Simulation summary

Task: estimate the HSE06 result for KPdCr2O8 in P-3.
Answer: calculated min. direct gap 1.77 eV

Task: estimate the r2SCAN+rVV10 with HSE06 band edges result for P-31c Ti6O(0001) on F-43m BN(111)B (remark: this method failed a lab check: a barrier's change between two metals on one substrate).
Answer: Ec − EF at the interface 4.57 eV and EF − Ev at the interface 1.22 eV

Q: What does r2SCAN give for AgB2S4O16 in P-1?
A: The energy above the convex hull is 0.0 meV atom⁻¹, the atomization energy per atom is 4.61 eV atom⁻¹ and the crystallographic density Dx is 2.86 g/cc.

Task: estimate the r2SCAN+SOC result for Ag₂CdSiTe₂Se₂ in Fmm2, orthorhombic (remark: The undoped crystal's own electrons and holes change the coefficient by 10 μV/K or more up to 10¹⁸ per cm³ at 600 K and up to 10¹⁹ at 900 K, and the second set's often at heavier doping and lower temperature too. Those values, of which some even have their sign reversed, hang on the gap, and on giving electrons and holes the same relaxation time. r2SCAN usually makes a gap too narrow. HSE06 gives these bands a gap of 0.91 eV).
Answer: σ/τ at zero doping and T = 300 K 0.00024 ×10¹⁸ per Ω m s, σ/τ at zero doping and T = 600 K 0.055 ×10¹⁸ per Ω m s and σ/τ at zero doping and T = 900 K 0.42 ×10¹⁸ per Ω m s

Task: estimate the r2SCAN+SOC result for C10H14CuIS2 in C2/m.
Answer: valence-band spin splitting 0.00 meV, valence-band spin-splitting constant 0.00 eV Å, conduction-band spin splitting Δc 0.00 meV and conduction band spin splitting parameter αc 0.00 eV Å

Q: What does r2SCAN+rVV10 give for Ag₃NpCl₇ in Cm, monoclinic?
A: The Np-projected spin moment magnitude from a calculation with spin-orbit coupling is 2.73 μ_B and the total ms (with SOC) is 2.87 μB per formula unit.

Q: What does PBEsol+DMFT give for a neutral chromium antisite on the gallium site in CrGaAl₂ in I4/mmm, tetragonal (32 atoms/cell)?
A: The largest paramagnetic-state d-shell local moment at long times is 3.398 μ_B and the maximum short-time (τ = 0) d-shell moment is 3.652 μ_B.

Task: estimate the HSE06+SOC result for electron carriers in Zr₂ON₂ in P1, triclinic.
Answer: peak τ-scaled power factor σS²/τ at 300 K 3.4 ×10¹⁰ W/(m K² s), peak τ-scaled power factor σS²/τ at 600 K 9.5 ×10¹⁰ W/(m K² s) and peak τ-scaled power factor σS²/τ at 900 K 16 ×10¹⁰ W/(m K² s)

Q: What does r2SCAN shifted to the HSE06 gap give for Ba₂LaAg₅O₆ in C2/m, monoclinic?
A: The n∞ is 2.36, the electronic part of the relative permittivity (εel) is 5.55, the n(589 nm) is 2.59, the long-wavelength birefringence is 0.204, the Δn(589 nm) is 0.391 and the direct absorption onset at α = 1 μm⁻¹ is 2.46 eV.

Task: estimate the r2SCAN+rVV10 shifted to the HSE06 gap result for KSr₂LaTe₄ in P2/m, monoclinic.
Answer: 589 nm refractive index for polarization 41° off the c-axis 2.65, refractive index for 589 nm light polarised parallel to the b-axis 2.71 and n(589 nm) at 22° from the a axis 2.82

Task: estimate the PBEsol result for tin-site indium (next to 2 Ge and 2 Sn) in Sn₃SiGe₄ in Pmm2, orthorhombic (sublattice concentration 1/12).
Answer: density of states within about 0.4 eV of the Fermi energy 0.135 states/eV per atom

Task: estimate the r2SCAN result for IrCu2Al4 in Cmmm.
Answer: D(EF) with spin-orbit interaction 0.23 per eV per atom and cohesive energy including spin-orbit coupling 4.60 eV atom⁻¹

Task: estimate the r2SCAN result for Hf₂IrAl₃ in R3̄m, rhombohedral.
Answer: modulus of elasticity in shear 107 GPa, Young modulus 263 GPa, Poisson ratio 0.23, crystallographic density Dx 10.5 g/cc, bulk modulus 164 GPa and universal anisotropy index A^U 0.04

Task: estimate the r2SCAN result for Pr₂ZnBi₄ in P4̄m2, tetragonal.
Answer: ρph(300 K) along the best-conducting direction (r2SCAN) 16.28 uOhm cm

In the lab, LuPO4 (I41/amd) shows a bulk modulus of 184 GPa (powder, high-pressure X-ray diffraction).
Q: What does vdW-DF-cx give for zircon-type lutetium orthophosphate in I4₁/amd, tetragonal?
A: The bulk modulus K is 157 GPa.

Task: estimate the r2SCAN result for CaPt₃As in I4mm, tetragonal.
Answer: D(EF) with spin-orbit interaction 0.55 per eV per atom

Task: estimate the r2SCAN result for FePd2Pt9 in P4/mmm.
Answer: electronic density of states at the Fermi level N(EF) 1.13 per eV per atom

Task: estimate the r2SCAN result for B1 lithium bromide.
Answer: electron Fröhlich parameter αe 2.63, electron polaron stabilization energy 113 meV, conduction-band polaron mass 0.62 m_0 and average LO phonon energy 41 meV

Task: estimate the SevenNet-0 (machine-learned potential) result for PtNiAl₂ in Fm3̄m, cubic.
Answer: lowest zone-center optical phonon frequency (negative if imaginary) 10.86 cm-1

Task: estimate the r2SCAN with HSE06 band edges result for titanium-site cobalt in Sr₆TiO₈ in Fm3̄m, cubic (remark: further charges may be stable).
Answer: trap level Et − Ev (2-/-) 2.85 eV, trap depth Ec − Et (2-/-) 1.90 eV and trap level Et − Ev (3-/2-) 4.45 eV

Q: What does r2SCAN+U give for Ba₃Fe₂O₇ in I4/mmm, tetragonal?
A: The electronic density of states at the Fermi level N(EF) is 0.18 per eV per atom.

Q: What does MACE-MPA-0 (machine-learned potential) give for Mo₆RhCu in Pm3̄, cubic (remark: without LO-TO splitting)?
A: The maximum zone-center phonon frequency (no LO-TO splitting) is 183 cm-1.

Q: What does r2SCAN+rVV10 give for the body-centered cubic W (110)/YAlO₃ (001) interface, coincidence cell 3 (remark: this method failed a lab check: work of separation)?
A: The work of separation is 1.92 J/m2.

Task: estimate the r2SCAN result for Rh₂VSn in I4/mmm, tetragonal.
Answer: plasma frequency 1.50 eV, RMS Fermi velocity 1.98 ×10⁵ m/s, ρ0 × λ 59.7 ×10⁻¹⁶ Ω m², minimum plasma frequency 1.32 eV, maximum plasma frequency 1.80 eV and ρ × λ (best axis) 43.2 ×10⁻¹⁶ Ω m²

Q: What does r2SCAN+SOC give for Rb₄OBr₂ in I4/mmm, tetragonal?
A: The valence-band spin splitting is 0.00 meV, the valence-band spin-splitting constant is 0.00 eV Å, the conduction-band spin splitting Δc is 0.00 meV and the conduction band spin splitting parameter αc is 0.00 eV Å.

Task: estimate the rSCAN result for a two-dimensional (2D) nanosheet of PbSnTe₂ in Amm2, orthorhombic (layer count 3) (remark: doubtful).
Answer: surface electron affinity χ 3.26 eV

Task: estimate the r2SCAN result for SrMgAu2 in R-3m.
Answer: electron occupation of the 5d subshell per gold atom 9.8 and occupied Au 5d band center relative to the Fermi level -4.86 eV

Q: What does r2SCAN give for Sc₂ZnSnO₆ in R3, rhombohedral (-2% strain applied along the [0001] axis) (remark: without LO-TO splitting)?
A: The maximum zone-center phonon frequency (no LO-TO splitting) is 654 cm-1.

Task: estimate the r2SCAN+SOC result for electron carriers in defect chalcopyrite mercury gallium sulfide.
Answer: thermopower S with 1e+18 carriers/cm³ at 600 K -392 μV/K, thermopower S with 1e+19 carriers/cm³ at 600 K -203 μV/K and thermopower S with 1e+20 carriers/cm³ at 600 K -69 μV/K

Q: What does r2SCAN+SOC give for MnRh₄CuIn₂ in P4/mmm, tetragonal?
A: The magnetocrystalline anisotropy K is 0.19 MJ/m³.

Q: What does HSE06 give for AcZn₂PN₄ in I4̄2m, tetragonal?
A: The calculated min. direct gap is 3.10 eV, the calculated energy gap including spin-orbit interaction is 2.69 eV and the calculated min. direct gap (incl. SOC) is 2.80 eV.

Task: estimate the r2SCAN+SOC result for NbVCo₂ in P4/mmm, tetragonal.
Answer: m_orb(Nb) for M ∥ c -0.006 μ_B, m_orb(V) for M ∥ c 0.004 μ_B, m_orb(Co) for M ∥ c 0.051 μ_B, orbital magnetic moment of niobium with spins along the a axis -0.005 μ_B, orbital magnetic moment of vanadium with spins along the a axis 0.002 μ_B and orbital magnetic moment of cobalt with spins along the a axis 0.052 μ_B